Measured properties

[lab-measured] Po (α, cubic, Pm-3m, 1 atom, 283 K): cell volume = 37.43 Å³
[lab-measured] HfS2 (1T, P-3m1, Z = 1): cell volume = 66.8 Å³
[lab-measured] InAgS2 (R-3m, hexagonal axes, 12 atoms per cell, diffraction): cell volume = 237.1 Å³
[lab-measured] Ag5Ba (D2d, P6/mmm, Z = 1): cell volume = 131 Å³
[lab-measured] FeSe (alpha, PbO (B10) type, P4/nmm, Z = 2, X-ray diffraction): cell volume = 78.71 Å³
[lab-measured] Ca(OH)2 (portlandite (CdI2 type), P-3m1, Z = 1, 299 K, X-ray diffraction): cell volume = 54.89 Å³
[lab-measured] P4Pb3O13 (P-1, 40 atoms per cell, diffraction): cell volume = 552.4 Å³
[lab-measured] MnFe2Sb2(PO4)6 (R-3, hexagonal axes, 105 atoms per cell, 295 K, powder X-ray diffraction): cell volume = 1312 Å³
[lab-measured] Mo2N (tetragonal, I41/amd, 12 atoms per cell): cell volume = 142.9 Å³
[lab-measured] ZnH7C3NO7 (P212121, 76 atoms per cell, 293 K, diffraction): cell volume = 774.8 Å³
[lab-measured] CsMgPH12O10 (P63mc, 50 atoms per cell, 293 K, diffraction): cell volume = 493.4 Å³
[lab-measured] Ir5Mg2SiB2 (P4/mbm, 20 atoms per cell): cell volume = 251.2 Å³
[lab-measured] TlI3 (Pnma, 16 atoms per cell, diffraction cell quoted from ICSD 61349): cell volume = 642 Å³
[lab-measured] BaY2Te4 (Pnma, 28 atoms per cell, diffraction): cell volume = 978.6 Å³
[lab-measured] WS2 (hexagonal, P63/mmc, Z = 2): cell volume = 106.5 Å³
[lab-measured] FeTe2 (pyrite, Pa-3, 12 atoms per cell): cell volume = 249.2 Å³